Computed values

Calculations on Ge₄Ni₇Ru (P-3m1, #164) with DFT (r2SCAN) yield a calculated VBM–CBM gap of 0.00 eV.
With hybrid DFT (HSE06), we obtain for the Ru₂SiW (110) surface (P4/mmm, #123) (8.1 Å thick layer) a calculated VBM–CBM gap of 0.00 eV.
Calculations on CoNi₂S₄ (Imma, #74) with hybrid DFT (HSE06) yield a calculated VBM–CBM gap of 0.00 eV. Experiment gives CoNi2S4 (spinel, Fd-3m) a band gap of 0 eV (metallic, no gap).
With GW (G0W0 from HSE06), we obtain for Na2ZnSnCl6 (R3) a calculated VBM–CBM gap of 4.93 eV.
With DFT (PBEsol), we obtain for CrN₆Nb₃Ti₂ (P3m1, #156) (same cell size and shape as Hf₂Nb₃CrN₆) a calculated VBM–CBM gap of 0.00 eV.
With DFT (r2SCAN), we obtain for FeRu₂V₅ (I4/mmm, #139) (-1% [001] uniaxial strain) a calculated VBM–CBM gap of 0.00 eV.
Calculations on L12 lanthanum tristannide (Pm-3m, #221) with DFT (r2SCAN) yield a calculated VBM–CBM gap of 0.00 eV. When it is measured, the band gap is 0 eV (a metal, no gap).
Calculations on HfPd6Zn (P4/mmm) (+1.5% biaxial strain in the (001) plane, other dimensions held) with HISS yield a calculated VBM–CBM gap of 0.00 eV.
Calculations on Cd₂O₆SbY (R3, #146) (same cell size and shape as YCd₂BiO₆) with evGW0@r2SCAN yield a calculated VBM–CBM gap of 3.49 eV.
With revPBE0, we obtain for BaCuSb (P6₃/mmc, #194) a calculated VBM–CBM gap of 1.05 eV.
Calculations on N₃ThV (Pm-3m, #221) with hybrid DFT (HSE06) yield a calculated VBM–CBM gap of 0.00 eV.
With hybrid DFT (HSE06), we obtain for La₄SSiTe₂ (P2/m, #10) a calculated VBM–CBM gap of 0.00 eV.
Calculations on MnCdAl2 (I4/mmm) (on the lattice of MnGaAl2) with HSE12s yield a calculated VBM–CBM gap of 0.00 eV.
With r2SCAN+U, we obtain for Co₂O₆ScSn (R3, #146) a calculated VBM–CBM gap of 2.60 eV.
With r2SCAN+rVV10, we obtain for CaCl₆Cs₂Cu (I4/mmm, #139) a calculated VBM–CBM gap of 0.60 eV.
With DFT (PBEsol), we obtain for Cs2PtF6 (P-3m1) a calculated VBM–CBM gap of 2.61 eV.
With hybrid DFT (HSE06), we obtain for Mg30CoCrO32 (P4/mmm) a calculated VBM–CBM gap of 2.07 eV.
Calculations on Co₂Si₃W (P-4m2, #115) with LDA (VWN) (remark: doubtful: the gap is so narrow that the bands may be crossed or inverted) yield a calculated VBM–CBM gap of 0.07 eV.
With hybrid DFT (HSE06), we obtain for Ag₃InSe₄Ti (P-43m, #215) a calculated VBM–CBM gap of 2.15 eV.
Calculations on MnNa₂O₈S₂ (C2/c, #15) with hybrid DFT (HSE06) yield a calculated VBM–CBM gap of 6.08 eV.
With hybrid DFT (HSE06), we obtain for BaGeLi₂O₄ (I-42m, #121) a calculated VBM–CBM gap of 5.72 eV.
With hybrid DFT (HSE06), we obtain for Li2CaNb2O7 (Imm2) a calculated VBM–CBM gap of 3.77 eV.
Calculations on N₃ScY₂ (C2/m, #12) with hybrid DFT (HSE06) yield a calculated VBM–CBM gap of 1.00 eV.
Calculations on Ba₂O₆PrRu (C2/m, #12) with hybrid DFT (HSE06) (remark: 4f levels left out) yield a calculated VBM–CBM gap of 2.35 eV.